Calculated properties

Ce7Ni3 [No. 186] / r2SCAN meta-GGA / Bader volume averaged over Ce sites: 25.9 Å³ / Bader volume averaged over Ni sites: 21.9 Å³
RbKCdTe [F-43m] / DFT-LDA / bulk modulus K: 19 GPa
Sc2IrPd [No. 123] / r2SCAN meta-GGA / absolute value of eQV_zz/h at the palladium nucleus: 18.5 MHz / highest pure quadrupole resonance frequency of palladium: 5.54 MHz
C14H20O2S [P1] / r²SCAN+rVV10 / average volume per atom: 8.9 Å³ per atom [measured: volume = 9.97 Å³/atom (296 K, diffraction)]
LaInS2 [No. 160] / r²SCAN+rVV10 / number of 3p electrons per sulfur atom in filled states: 4.7 / band center ε_3p − E_VBM of occupied S states: -2.51 eV
xenon [No. 194] / HSE06+BSE / median photon energy of the optical transitions: 8.268 eV
La3Ir4P4 [No. 71] / r2SCAN meta-GGA / plasma energy ħω_p: 2.23 eV / Fermi-surface rms average of vF: 3.24 ×10⁵ m/s / product of resistivity and mean free path: 35.1 ×10⁻¹⁶ Ω m² / lowest free-carrier plasma energy: 1.81 eV / largest principal value of ωp: 2.43 eV / ρ0λ along the best axis: 26.4 ×10⁻¹⁶ Ω m²
Ba2Sr(BO3)2 [No. 166] / r²SCAN + spin-orbit coupling / hole-band spin splitting: 0.00 meV / coefficient α of the SOC-induced valence-band spin splitting: 0.00 eV Å / conduction-band spin splitting Δc: 0.00 meV / coefficient α of the linear-in-k spin splitting in the conduction band: 0.00 eV Å
LiAmTi2O6 [Pmc21] / r2SCAN meta-GGA / E above hull: 15 meV per atom / cohesion energy: 6.23 eV/atom / density: 6.59 g/cm^3 / formation energy E_f calculated with spin–orbit coupling (SOC): -3.216 eV/atom
TmAuIn [No. 189], (11-21) face, outermost layer AuIn, subsurface Tm / r2SCAN meta-GGA / WF: 4.22 eV
Pb3(BO3)2 [No. 12] / r2SCAN meta-GGA / density: 7.27 g/cm^3 / decomposition energy (negative if stable): 23 meV per atom / cohesion energy: 5.33 eV/atom
TlBiBr4 [No. 15] / r²SCAN+rVV10 shifted to the HSE06 gap / RI (long-wavelength limit): 2.19 / ε_inf: 4.78 / refractive index at 589 nm: 2.31 / birefringence Δn at long wavelengths: 0.094 / double refraction for 589 nm light: 0.118 / νd: 12